* BiCa$_2$ [#139]: DFT (PBEsol) entropy at 298.15 K 127.23 J/(mol K)
* GaBSb2 [P-4m2]: DFT (PBEsol) entropy at 298.15 K 121.00 J/(mol K)
* AlRu$_2$Nb [#123]: DFT (PBEsol) entropy at 298.15 K 107.48 J/(mol K)
* GaInN$_2$ [#160]: DFT (PBEsol) entropy at 298.15 K 78.84 J/(mol K)
* w-BN [P63mc], at 4 GPa: PET-OMAD-S (machine-learned potential) entropy at 298.15 K 7.184 J/(mol K) [observed: BN (phase not stated) at ambient pressure: standard entropy 14.8 J/(mol K) (298 K)]
* O3-CoNaO$_2$: PET-OMAD-S (machine-learned potential) entropy at 298.15 K 61.44 J/(mol K)
* NiAs-type SnPt [#194], at 6 GPa: PET-OMAD-S (machine-learned potential) entropy at 298.15 K 79.12 J/(mol K)
* D022 Al$_3$Ti, at 3 GPa: DFT (PBEsol) entropy at 298.15 K 86.12 J/(mol K) [observed: Al3Ti (γ, I4/mmm) at ambient pressure: standard entropy 94.6 J/(mol K) (298 K)]
* anti-CdI2-type Ag$_2$O: PET-OMAD-S (machine-learned potential) entropy at 298.15 K 105.06 J/(mol K) [observed: Ag2O (cubic, Pn-3m): standard entropy 121 J/(mol K) (298 K)]
* PtK$_2$Br$_4$ [#123]: PET-OMAD-S (machine-learned potential) entropy at 298.15 K 330.89 J/(mol K)
* GeSi$_3$ [#156]: DFT (PBEsol) entropy at 298.15 K 91.28 J/(mol K)
* delta-WN [#187]: DFT (PBEsol) entropy at 298.15 K 47.02 J/(mol K)
* ZnMgO$_2$ [#166]: PET-OMAD-S (machine-learned potential) entropy at 298.15 K 74.04 J/(mol K)
* layered LiCoO2 [R-3m]: DFT (PBEsol) entropy at 298.15 K 52.68 J/(mol K) [observed: standard entropy 52.44 J/(mol K) (298.15 K, adiabatic calorimetry)]
* NaAlSi [P4/nmm]: PET-OMAD-S (machine-learned potential) entropy at 298.15 K 85.92 J/(mol K)
* AlScN$_2$ [#166]: PET-OMAD-S (machine-learned potential) entropy at 298.15 K 54.36 J/(mol K)
* CuW [#129]: PET-OMAD-S (machine-learned potential) entropy at 298.15 K 70.18 J/(mol K)
* wurtzite InP [#186]: DFT (PBEsol) entropy at 298.15 K 64.92 J/(mol K) [observed: InP (F-43m): standard entropy 59.8 J/(mol K) (298 K)]
* w-AlN, at 15 GPa: DFT (PBEsol) entropy at 298.15 K 19.594 J/(mol K) [observed: AlN (P63mc) at ambient pressure: standard entropy 20.2 J/(mol K) (298.15 K, evaluated compilation)]
* NiAl3 [P-6m2]: DFT (PBEsol) entropy at 298.15 K 107.00 J/(mol K) [observed: NiAl3 (orthorhombic, Pnma): standard entropy 110.7 J/(mol K) (298 K)]
* Al$_2$ScN$_3$ [#156]: DFT (PBEsol) entropy at 298.15 K 76.50 J/(mol K)
* In$_2$GaP$_3$ [#156]: PET-OMAD-S (machine-learned potential) entropy at 298.15 K 185.76 J/(mol K)
* InGa$_2$P$_3$ [#156]: DFT (PBEsol) entropy at 298.15 K 171.60 J/(mol K)
* alpha-quartz BeF$_2$ [#152]: PET-OMAD-S (machine-learned potential) entropy at 298.15 K 54.66 J/(mol K) [observed: standard entropy 53.35 J/(mol K) (quartz type, 298 K)]